Within r²SCAN, B<sub>3</sub>CaF<sub>12</sub> [P6<sub>3</sub>/m, #176] is found to have an average frequency weighted by the Ca partial VDOS of 174 cm-1, an average frequency weighted by the B partial VDOS of 761 cm-1 and an average frequency weighted by the F partial VDOS of 330 cm-1.

Within HSE06, InNaO<sub>2</sub> [R-3m, #166] is found to have a calculated minimum vertical gap between the valence and conduction bands of 3.67 eV and a calculated band-gap energy (incl. SOC) of 3.59 eV. As measured, InNaO2 (R-3m) has a band gap of 3.9 eV (rhombohedral delafossite, powder, diffuse reflectance spectroscopy).

SrCaCu2O4 [I4/mmm] was studied in r²SCAN, where its C<sub>11</sub> equals 344 GPa, its C<sub>12</sub> equals 95.0 GPa, its C<sub>13</sub> equals 42.7 GPa, its C<sub>33</sub> equals 186 GPa, its C<sub>44</sub> equals 49.4 GPa and its C<sub>66</sub> equals 75.5 GPa.

Co<sub>2</sub>LaNP [Cmcm, #63] was studied in r²SCAN, where its maximum ρλ over the transport axes equals 33.5 ×10⁻¹⁶ Ω m².

FeMn<sub>3</sub>Ni<sub>12</sub> [P4/mmm, #123] was studied in r²SCAN, where its magnetisation μ<sub>0M</sub> equals 1.44 T and its spin polarization ratio at the Fermi level equals -36 %.

Ba8PtAu4 [R-3m] was studied in r²SCAN, where its visible transmittance T<sub>vis</sub> at a film thickness of 10 nm equals 57 %, its width of the hyperbolic frequency range equals 0.00 eV and its average interband ε₂ between 800 and 2500 nm equals 27.

Within r2SCAN+U, Ba<sub>3</sub>Cr<sub>2</sub>O<sub>9</sub>Ta [Ama2, #40] is found to have a net magnetic moment μ of 0.0 μB per atom.

Within r2SCAN+rVV10 with HSE06 band edges, the R-3c lanthanum aluminate (11-20)/Fm-3m lead sulfide (110) heterojunction is found to have a valence band offset of LaAlO<sub>3</sub> with respect to PbS of -2.49 eV.

Within r2SCAN+rVV10, I4/mmm barium orthoplumbate (001) covered by I4/mcm Ta<sub>2</sub>Ni(211) is found to have a closest atomic contact across the interface of 1.87 Å and an interface dipole of 2.17 eV.

V2AlC MAX phase [P63/mmc] (-1% biaxial strain in the (11-20) plane) was studied in HSE06, where its lowest zone-centre optic mode frequency (negative when imaginary) equals 118.7 cm-1.

Within r2SCAN+U, Cr<sub>2</sub>O<sub>9</sub>Sr<sub>3</sub>Ti [C2, #5] is found to have a G of 120 GPa, a Young's modulus E of 296 GPa, a ν of 0.23, a ρ<sub>calc</sub> of 5.42 g/cc, a bulk modulus B of 186 GPa and an elastic anisotropy (universal index) of 0.01.

Within HSE06, O<sub>7</sub>P<sub>2</sub>Rb<sub>2</sub>Sr [C2/c, #15] is found to have a calculated minimum vertical gap between the valence and conduction bands of 6.59 eV and a calculated band-gap energy (incl. SOC) of 6.59 eV.